Laboratory data

Li2CdSn (F-43m, Z = 4, experimental value quoted from Pobitschka and Schuster) by measurement -> volume of the unit cell 304 Å³
CH2N2 (Pnma, 40 atoms per cell, 150 K, diffraction) by measurement -> volume of the unit cell 381 Å³
Al3FeSiBO9 (Pnma, Z = 4, diffraction) by measurement -> volume of the unit cell 661 Å³
ErSi2Ni10 (P4/nmm, Z = 2, diffraction) by measurement -> volume of the unit cell 311 Å³